## Rb2TeI4Cl2 in I4/mmm
DFT (r2SCAN) results
atomic volume: 41 Å3/atom

## AgMnF6 in P2/c
r²SCAN+U results
atomic volume: 13 Å3/atom

## Rb2SF6 in C2/m
DFT (r2SCAN) results
atomic volume: 19 Å3/atom

## K3CuO2 in Ibam
r²SCAN+rVV10 results
atomic volume: 19 Å3/atom

## MgZn2O3 in C2/m, C2/m order with 50% unlike pairs
rigid-ion Morse (force field) results
atomic volume: 9 Å3/atom

## ThOs2Be2 in I4/mmm
DFT-PBEsol results
atomic volume: 16 Å3/atom

## K4ZrTe3Se in Pnma
DFT (r2SCAN) results
atomic volume: 40 Å3/atom

## CoTiTe2 in Cmce
r²SCAN+rVV10 results
atomic volume: 23 Å3/atom

## Ru2AlSi in P4/mmm
DFT-PBEsol results
atomic volume: 13 Å3/atom

## K2HfS3 in C2/c
DFT (r2SCAN) results
atomic volume: 25 Å3/atom

## Zr2TiN3 in P-3m1
MACE-MPA-0 (machine-learned potential) results
atomic volume: 11 Å3/atom

## TiIr3 in I4/mmm
DFT (r2SCAN) results
atomic volume: 14 Å3/atom
measured: TiIr3 (Pm-3m): volume 14.36 Å³/atom (diffraction)

## In4Ga4P5As3 in Cm, -0.8% uniaxial strain along [010]
SevenNet-l3i5 (machine-learned potential) results
atomic volume: 25 Å3/atom

## Li2AgPb in F-43m
DFT (r2SCAN) results
atomic volume: 19 Å3/atom
measured: volume 18.61 Å³/atom (diffraction)

## CaBeSiO4 in Cc
DFT (r2SCAN) results
atomic volume: 11 Å3/atom

## NaCl-type cesium bromide
DFT (LDA) results
atomic volume: 43 Å3/atom

## Ga2AsBi in P-4m2, at 1.5 GPa
DFT (r2SCAN) results
atomic volume: 22 Å3/atom

## NaWB3O8 in P1
DFT (r2SCAN) results
atomic volume: 13 Å3/atom

## La3PbH in Pm-3m
DFT-PBEsol results
atomic volume: 25 Å3/atom

## CsCl-type ruthenium aluminide, -3% biaxial strain in the (001) plane
DFT-PBEsol results
atomic volume: 13 Å3/atom
measured: unstrained RuAl (Pm-3m): volume 13.39 Å³/atom (diffraction)

## InGa3Al2As4N2 in Cm
DFT-PBE results
atomic volume: 20 Å3/atom

## LaPtGa in Pnma, no spin
DFT (r2SCAN) results
atomic volume: 22 Å3/atom

## alpha-lithium oxide, at 9 GPa
DFT-PBEsol results
atomic volume: 7 Å3/atom
measured: Li2O (Fm-3m) at ambient pressure: volume 8.19 Å³/atom (diffraction)

## B1 hafnium nitride, +2% uniaxial strain along [001]
DFT-PBEsol results
atomic volume: 12 Å3/atom
measured: unstrained HfN (Fm-3m): volume 11.53 Å³/atom (diffraction)

## HgAlGaS4 in I-4
PET-OMAD-S (machine-learned potential) results
atomic volume: 22 Å3/atom

## CsInSe2 in Immm
r²SCAN+rVV10 results
atomic volume: 34 Å3/atom

## zinc-blende ZnS
DFT-PBEsol results
atomic volume: 19 Å3/atom
measured: volume 19.09 Å³/atom (diffraction)

## Pt7Al in P4/mmm
DFT (r2SCAN) results
atomic volume: 15 Å3/atom

## Mg4Ni3Zn3 in P63/mmc
DFT (r2SCAN) results
atomic volume: 15 Å3/atom

## Tl in P63/mmc
DFT (r2SCAN) results
remark: doubtful
atomic volume: 30 Å3/atom
measured: volume 28.04 Å³/atom (5 K, diffraction)

## LiN3 in C2/m
DFT (r2SCAN) results
atomic volume: 12 Å3/atom

## K2CuCrF6 in Fm-3m
r²SCAN+U results
atomic volume: 14 Å3/atom